tetragonal AuGa$_{2}$Ti (space group P4/mmm, #123) was studied in r²SCAN, where its real part of the dielectric function at 633 nm equals 4.4 and its imaginary part of the dielectric constant at a wavelength of 633 nm equals 19.

Within r²SCAN, tetragonal Be$_{3}$O$_{7}$Zr$_{2}$ (space group P$\bar{4}$2$_{1}$m, #113) is found to have a net magnetization of 0.0 μB/atom.

Zr2Co5AlB2 (space group P4/mbm) was studied in r²SCAN, where its shear modulus equals 120 GPa, its modulus of elasticity in tension equals 300 GPa, its ν equals 0.25, its density equals 7.60 g/cc, its inverse volume compressibility equals 204 GPa and its A$_{U}$ equals 0.15.

Within r²SCAN, monoclinic Ba$_{3}$Cu$_{2}$Si$_{4}$ (space group C2/m, #12) (remark: metallic, and in good metals electrons carry most of the heat) is found to have a B/G of 1.68, a P-wave velocity V$_{P}$ of 4.60 km s⁻¹, a transverse acoustic velocity of 2.65 km s⁻¹, a Debye velocity of 2.94 km s⁻¹, a θ$_{D}$ of 298 K and a theoretical minimum κ$_{L}$ of 0.64 W m⁻¹ K⁻¹.

Within r²SCAN, Sc2CuIn (space group P4/mmm) is found to have a V/N of 20 Å³ per atom.

Within r²SCAN, tetragonal Al$_{5}$Cr$_{2}$Ti (space group I4/mmm, #139) is found to have a C$_{11}$ of 201 GPa, a C$_{12}$ of 42.8 GPa, a C$_{13}$ of 82.9 GPa, a C$_{33}$ of 154 GPa, a C$_{44}$ of 112 GPa and a C$_{66}$ of 82.7 GPa.

tetragonal CoInY$_{2}$ (space group P4/mmm, #123) was studied in r²SCAN, where its DOS(E$_{F}$) equals 0.45 per eV per atom.

orthorhombic Ag$_{2}$Al$_{5}$Ba (space group Immm, #71) was studied in r²SCAN, where its reflectance at a wavelength of 450 nm equals 63 %, its reflectance at a wavelength of 550 nm equals 65 %, its reflectance at a wavelength of 633 nm equals 62 % and its reflectance at a wavelength of 650 nm equals 60 %.

Within r²SCAN, hexagonal BiC$_{2}$Hf$_{4}$Te (space group P$\bar{6}$m2, #187) is found to have a Bader volume averaged over Hf sites of 13.6 Å3, a Bader volume averaged over C sites of 15.2 Å3, a Bader volume averaged over Bi sites of 30.0 Å3 and a Bader volume averaged over Te sites of 27.7 Å3.

Within SCAN, monoclinic In$_{2}$Li$_{2}$S$_{6}$Si (space group Cc, #9) is found to have a V/N of 22 Å³ per atom. Experiment gives it a volume of 21.87 Å³/atom (296 K, diffraction).

Within r²SCAN, rhombohedral AsCa$_{2}$Pt$_{3}$ (space group R$\bar{3}$m, #166) is found to have a real part of the dielectric function at 633 nm of -7.7 and an imaginary part of the dielectric constant at a wavelength of 633 nm of 13.

Within r²SCAN+rVV10, Fm-3m Ag(100) on Pbam PbZrO3(001) (remark: this method failed a lab check: work of separation) is found to have a work of interfacial separation of 1.05 J m⁻².

Within HSE, rhombohedral IPrS (space group R$\bar{3}$m, #166) (remark: 4f levels left out) is found to have a calculated band gap E$_{g}$ of 3.3 eV.

Within r²SCAN, rhombohedral BCuS$_{2}$ (space group R3m, #160) is found to have a density of 4.32 g/cc, a formation energy ΔE$_{cp}$ relative to the most competing phases of 688 meV/atom, an E$_{coh}$ per atom of 3.76 eV per atom and an electronic density of states at the Fermi level N(E$_{F}$) of 0.18 per eV per atom.

Within r²SCAN+rVV10, orthorhombic Ca$_{8}$P$_{5}$ (space group Amm2, #38) is found to have a saturation magnetic polarisation J$_{s}$ of 0.035 T and a spin polarisation at the Fermi level of 100 %.

Zr$_{0.47}$Ti$_{0.31}$Hf$_{0.11}$Y$_{0.11}$O$_{1.94}$ glass was studied in r²SCAN+rVV10 (remark: a learned potential made the glass), where its density equals 5.41 g/cc.